1. Ta5WCN5 (P3m1): PBEsol calculated electronic band gap 0.0 eV
2. a-O0.6Sr0.2Ti0.2, F-on-O substitution, averaged over sites, E_F = E_VBM, relative to F2 and O2 molecules: HSE06 (remark: this method failed its lab check; a learned potential made the glass) formation energy in charge state +1 -3.69 eV, formation energy in charge state 0 0.27 eV
3. Ge1 Ir2 Mg2 (C2/c): r2SCAN minimum Ir–Ge interatomic distance 2.39 angstrom, minimum Mg–Ir interatomic distance 2.73 angstrom
4. N2 Na1 Nb1 (R-3m): r2SCAN mean atoms-in-molecules (AIM) charge on Na 0.85 e, mean atoms-in-molecules (AIM) charge on Nb 2.44 e, mean atoms-in-molecules (AIM) charge on N -1.65 e
5. CaLa2Mg9 (R-3m): r2SCAN average volume of calcium atoms by Bader partitioning 18.6 Å^3, average volume of lanthanum atoms by Bader partitioning 31.9 Å^3, average volume of magnesium atoms by Bader partitioning 27.6 Å^3
6. Ba2 N3 V1 (Cmce), K-on-Ba substitution, Wyckoff position 8f (0, 0.06, 0.15), at the chemical potential limit most favorable to the defect: r2SCAN with HSE06 band edges (remark: further charges may be stable) defect formation energy ΔH_D,q (q = +1, E_F = E_V) 2.16 eV, defect formation energy ΔH_D,q (q = 0, E_F = E_V) 1.24 eV, defect formation energy ΔH_D,q (q = -1, E_F = E_V) 1.48 eV
7. ordered Mg0.5Zn0.5Se (Pna21), Ni-on-Mg substitution: r2SCAN+rVV10 with HSE06 band edges (remark: further charges may be stable) (+1/0) defect level above the top of the valence band 0.46 eV, (+1/0) defect level below the bottom of the conduction band 2.66 eV, (0/-1) defect level above the top of the valence band 2.24 eV, (0/-1) defect level below the bottom of the conduction band 0.88 eV
8. ordered Mg0.25Zn0.75S (P-43m), (001)-plane biaxial strain: -4.5%, cell clamped out of plane: HSE06 calculated electronic band gap 4.0 eV; vs experiment: Mg0.25Zn0.75S (alloy, P63mc): band gap 3.95 eV (film, 300 K, optical transmission)
9. BiIn2O2F5 (Pnma), interstitial H: the study of a defect in DD-RSH-CAM (with r2SCAN+rVV10's lattice and size correction) H⁺ interstitial formation energy for E_F at the top of the valence band (DD-RSH-CAM, chemical potential set by H2 gas) -4.24 eV
10. defect chalcopyrite CdAl2S4 (I-4): r2SCAN (remark: signs depend on the cell's orientation) piezoelectric matrix element d14 (strain-charge form) 7.2 pC/N, piezoelectric matrix element d15 (strain-charge form) -3.1 pC/N, piezoelectric matrix element d31 (strain-charge form) -2.6 pC/N, piezoelectric matrix element d36 (strain-charge form) 8.7 pC/N
11. ordered PtS0.5Se1.5, 2D sheet, cell parameters taken from Ge2SSe3: PBEsol (remark: doubtful) IP 5.6 eV
12. ilmenite-type NiTiO3: r2SCAN+U shear modulus G 92.2 GPa, modulus of elasticity in tension 240 GPa, Poisson coefficient 0.30, ρ 5.07 g cm⁻³, bulk modulus B 199 GPa, universal elastic anisotropy index 0.10; vs experiment: density 5.097 g/cm³
13. Ba2 F1 H1 I2 (P-4m2): LDA calculated electronic band gap 3.4 eV
14. P1 Rh5 Sn1 (P4/mmm): r2SCAN formation energy from the elements -0.5 eV per atom
15. As1 Ba1 Li1 (P-6m2), C-on-As substitution: HSE06 (0/-1) defect level above the top of the valence band 0.87 eV, (0/-1) defect level below the bottom of the conduction band 0.36 eV
16. Cr1 Mg1 Mn5 O24 P6 (P1): r2SCAN+U magnetization M 0.0 μ_B/atom